[PBEsol, harmonic, at constant volume] Li9Y [R-3m], element: Y: harmonic Cv(298 K) from PBEsol = 229 J/(mol K)
[PET-OMAD-S (machine-learned potential)] Ag3Pd [No. 221]: average linear CTE at 300 K = 16.66 10⁻⁶/K, heat-capacity-weighted average of the mode Grüneisen parameters at 300 K = 2.601, Cp at 300 K = 100.32 J/(mol K), entropy S at T = 298.15 K = 156.52 J/(mol K)
[PET-OMAD, harmonic, on a structure that the potential relaxed and DFT didn't] Na2HgGe [No. 63], element: Na: upper edge divided by lower edge of the lowest-frequency gap in the phonon spectrum computed with a machine-learning force field (1 without a gap) = 1, ZPE (MLIP) = 20.1 meV per atom, vibrational contribution to the entropy at T = 298 K (ML potential) = 180.4 J/(mol K), centroid of the Na partial VDOS from a machine-learned force field (MLFF) = 125 cm⁻¹, MLIP-predicted mean force constant ⟨k⟩ of Na atoms = 23 N/m, MLIP-predicted per-axis RMS thermal displacement of Na atoms at 0 K = 0.0809 Å
[PET-OMAD-S (machine-learned potential)] HfNiGe [No. 216]: lowest zone-center optical phonon frequency (negative if imaginary) = 193.3 cm⁻¹, average linear CTE at 300 K = 7.775 10⁻⁶/K, heat-capacity-weighted average of the mode Grüneisen parameters at 300 K = 1.428, Cp at 300 K = 70.77 J/(mol K), entropy S at T = 298.15 K = 94.68 J/(mol K)
[PBEsol, quasi-harmonic to first order, at constant pressure, with the electrons' part, if any] ScRu2Si2 [I4/mmm]: constant-pressure heat capacity at 300 K calculated with PBEsol = 111.5 J/(mol K)
[PBEsol] Na2AuSn [No. 216]: lowest zone-center optical phonon frequency (negative if imaginary) = 68.37 cm⁻¹, average linear CTE at 300 K = 35.15 10⁻⁶/K, heat-capacity-weighted average of the mode Grüneisen parameters at 300 K = 2.379, Cp at 300 K = 104.64 J/(mol K), entropy S at T = 298.15 K = 177.48 J/(mol K)
[a learned potential, quasi-harmonic to first order, at constant pressure, on a structure that the potential relaxed and DFT didn't] HoPd7Ge2 [No. 139]: heat capacity at constant pressure at 300 K by a learned potential = 243 J/(mol K)
[PBEsol] B2 YZn [Pm-3m]: average linear CTE at 300 K = 12.14 10⁻⁶/K, heat-capacity-weighted average of the mode Grüneisen parameters at 300 K = 1.261, Cp at 300 K = 50.62 J/(mol K), entropy S at T = 298.15 K = 83.98 J/(mol K)
[PET-OMAD-S (machine-learned potential)] lithium magnesium nitride (LiMgN) [No. 216]: lowest zone-center optical phonon frequency (negative if imaginary) = 440.8 cm⁻¹, average linear CTE at 300 K = 13.33 10⁻⁶/K, heat-capacity-weighted average of the mode Grüneisen parameters at 300 K = 1.375, Cp at 300 K = 55.59 J/(mol K), entropy S at T = 298.15 K = 42.09 J/(mol K)
[PBE] AlInP2 [No. 115]: average linear CTE at 300 K = 4.570 10⁻⁶/K, heat-capacity-weighted average of the mode Grüneisen parameters at 300 K = 0.627, Cp at 300 K = 87.48 J/(mol K), entropy S at T = 298.15 K = 107.48 J/(mol K)
[PET-OMAD-S (machine-learned potential)] YCu [Pm-3m]: average linear CTE at 300 K = 14.40 10⁻⁶/K, heat-capacity-weighted average of the mode Grüneisen parameters at 300 K = 1.554, Cp at 300 K = 49.60 J/(mol K), entropy S at T = 298.15 K = 85.08 J/(mol K)
[PBEsol+DMFT at 600 K] NaCu3V4O12 [No. 204], double counting: following, kelvin: 600: magnetic-ion contribution to the states at the poorer edge of the DMFT gap (0 if there is no gap or a wide band sets it) = 0.0 %, electronic heat capacity coefficient by DMFT = 90 mJ/(mol K²)
[a learned potential, harmonic, at constant volume, on a structure that the potential relaxed and DFT didn't] SrCuI3 [I-4m2], element: Sr: constant-volume heat capacity CV at 298 K (MLIP, harmonic approximation) = 122.5 J/(mol K)
[PET-MAD, harmonic (on a structure that the potential relaxed and DFT didn't)] NaSrP [No. 62]: upper edge divided by lower edge of the lowest-frequency gap in the phonon spectrum computed with a machine-learning force field (1 without a gap) = 1, ZPE (MLIP) = 29.6 meV per atom, vibrational contribution to the entropy at T = 298 K (ML potential) = 102.6 J/(mol K), constant-volume heat capacity CV at 298 K (MLIP, harmonic approximation) = 70.8 J/(mol K)
[PBEsol] KLiS [No. 129]: average linear CTE at 300 K = 26.48 10⁻⁶/K, heat-capacity-weighted average of the mode Grüneisen parameters at 300 K = 1.357, Cp at 300 K = 69.90 J/(mol K), entropy S at T = 298.15 K = 86.73 J/(mol K)
[a learned potential, quasi-harmonic to first order, at constant pressure, on a structure that the potential relaxed and DFT didn't] Y2Au2Bi [No. 136]: heat capacity at constant pressure at 300 K by a learned potential = 125.5 J/(mol K)
[r2SCAN+rVV10, harmonic] GeIrSe [No. 14], element: Ge: ratio of the frequencies just above and just below the lowest phonon gap in r2SCAN (1 for a gapless spectrum) = 1.11, E_ZPE (r2SCAN) = 35.2 meV per atom, r2SCAN vibrational entropy at 298 K = 89.7 J/(mol K), mean vibration frequency of germanium atoms with the r²SCAN meta-GGA = 217 cm⁻¹, mean force constant of Ge (r2SCAN) = 223 N/m, RMS displacement of Ge along one axis at 0 K (r2SCAN) = 0.0354 Å
[PBEsol] zinc selenide (ZnSe): average linear CTE at 300 K = 7.044 10⁻⁶/K, heat-capacity-weighted average of the mode Grüneisen parameters at 300 K = 0.791, Cp at 300 K = 47.50 J/(mol K), entropy S at T = 298.15 K = 72.46 J/(mol K); vs measured: linear thermal expansion coefficient = 7.2 10⁻⁶/K (sphalerite), Grüneisen parameter = 0 (zincblende, low-temperature limit, from thermal expansion), heat capacity = 49 J/(mol K) (polycrystal, CVD), standard entropy = 72.12 J/(mol K) (298 K, from fit to measured heat capacities, calorimetry)
[PBEsol with the coupling to phonons] α-ThSi2-type lanthanum disilicide: electronic specific heat coefficient γ = 5.97 mJ/(mol K²); vs measured: Sommerfeld coefficient = 6 mJ/(mol K²) (ThSi2 type, polycrystal)
[PBEsol with the coupling to phonons] KCo2As2 [No. 139]: electronic specific heat coefficient γ = 5.38 mJ/(mol K²); vs measured: Sommerfeld coefficient = 6.9 mJ/(mol K²) (below 5 K, from the heat capacity, on a single crystal)
[PBEsol, quasi-harmonic to first order, at constant pressure, with the electrons' part, if any] Mo2NiB2 [Immm]: constant-pressure heat capacity at 300 K calculated with PBEsol = 98.5 J/(mol K)
[PBEsol, harmonic] RbCu3Se2 [No. 164], element: Cu: ratio of upper to lower edge frequency of the lowest phonon band gap (PBEsol, 1 if no gap) = 1.2, E_ZPE from PBEsol phonons = 24.0 meV per atom, PBEsol vibrational entropy S_vib at 298 K = 259.8 J/(mol K), harmonic Cv(298 K) from PBEsol = 142.8 J/(mol K), PBEsol copper phonon band center = 137 cm⁻¹, 1D u_rms (Cu, 298 K, PBEsol) = 0.165 Å
[PET-OMAD-S (machine-learned potential)] B4P3N [No. 8]: average linear CTE at 300 K = 3.893 10⁻⁶/K, heat-capacity-weighted average of the mode Grüneisen parameters at 300 K = 0.937, Cp at 300 K = 115.04 J/(mol K), entropy S at T = 298.15 K = 78.744 J/(mol K)
[PBEsol, harmonic] MgAl2S4 [Pc]: ratio of upper to lower edge frequency of the lowest phonon band gap (PBEsol, 1 if no gap) = 1.03, E_ZPE from PBEsol phonons = 49.8 meV per atom, PBEsol vibrational entropy S_vib at 298 K = 174.3 J/(mol K)